Sc3Pd4Si4 in Immm by r²SCAN -> E_form -1.0 eV/atom
hexagonal Ti6GaSn2 in P-62m by PET-MAD-S 1.6 (machine-learned potential) -> E_form -0.4 eV/atom
YZr3N4 in Pm-3m by HSE (remark: doubtful: it includes the strain energy of another functional's geometry) -> E_form -1.9 eV/atom
Sc5Rh in C2/m by r2SCAN+D3(BJ) -> E_form -0.3 eV/atom
triclinic SrFe2IrO6(O2) in P-1 by r2SCAN+U -> E_form -1.4 eV/atom
orthorhombic YNi4In in Cmmm by r²SCAN -> E_form -0.3 eV/atom
monoclinic Ca2Au2Ag2Si3Ge in C2 by GGA-PBEsol -> E_form -0.5 eV/atom
Mg7Zr in Fm-3m by r²SCAN -> E_form 0.0 eV/atom
YAlO3 in Pnma by vdW-DF3-opt2 -> E_form -3.6 eV/atom [measured: formation enthalpy -1813.4 kJ/mol (perovskite, 298 K)]
tetragonal SrCuBiAs in P4/nmm by r2SCAN+rVV10 -> E_form -0.6 eV/atom
tetragonal cesium calcium chloride (CsCaCl3) in P4/mbm by optB88-vdW (remark: doubtful: it includes the strain energy of another functional's geometry) -> E_form -2.6 eV/atom
C5H6ClN3O in P21/c by r2SCAN+rVV10 -> E_form -0.2 eV/atom
hexagonal trititanium aluminide (Ti3Al) in P63/mmc by LDA (remark: doubtful: it includes the strain energy of another functional's geometry) -> E_form -0.3 eV/atom [measured: formation enthalpy -100 kJ/mol]
orthorhombic CuGe2SiAs4 in Fmm2 by r²SCAN -> E_form 0.0 eV/atom
orthorhombic Al2Ga2N2PAs in Fmm2 by r2SCAN+SOC -> E_form -0.5 eV/atom
rhombohedral LaY3Zn3Ga in R3m, ordered R3m structure with 25% unlike-atom pairs by HSE (remark: doubtful: it includes the strain energy of another functional's geometry) -> E_form -0.5 eV/atom
B20 cobalt monosilicide by HSEsol -> E_form -0.4 eV/atom [measured: formation enthalpy -100 kJ/mol (298 K)]
rhombohedral Ca4Au3 in R-3m by r²SCAN -> E_form -0.7 eV/atom
orthorhombic Mg2Rh3Ga in Cmmm by r²SCAN -> E_form -0.6 eV/atom
monoclinic Ca2ZrO4 in P21/c by r²SCAN -> E_form -3.4 eV/atom
cubic HgAt in F-43m by PET-MAD-S 1.6 (machine-learned potential) -> E_form 0.0 eV/atom
C16H36Ag2N8O8 in P-1 by r2SCAN+rVV10 -> E_form -0.3 eV/atom
orthorhombic ordered Mg0.75Zn0.25S in Pmn21 by r²SCAN -> E_form -1.5 eV/atom
TlAgGeSe3 in P21/m by r2SCAN+rVV10 -> E_form -0.3 eV/atom
monoclinic Bi2TeSeS in C2/m by rev-vdW-DF2 -> E_form -0.4 eV/atom
trigonal Ni5Co2SiGe3 in P3m1 by LDA (remark: doubtful: it includes the strain energy of another functional's geometry) -> E_form -0.3 eV/atom
monoclinic NaLaScSbO6 in Pc by r²SCAN -> E_form -2.8 eV/atom
tetragonal WCo4 in I4/m by rev-vdW-DF2 (remark: doubtful: it includes the strain energy of another functional's geometry) -> E_form 0.0 eV/atom
orthorhombic Tb5P2S3 in Immm by r²SCAN -> E_form -2.2 eV/atom
RuPt2AgAu4 in R-3m by r²SCAN -> E_form 0.2 eV/atom
monoclinic CsInTe2 in C2/c by r2SCAN+rVV10 -> E_form -0.9 eV/atom
Mg3HfPd4 in P4/mmm by r²SCAN -> E_form -0.7 eV/atom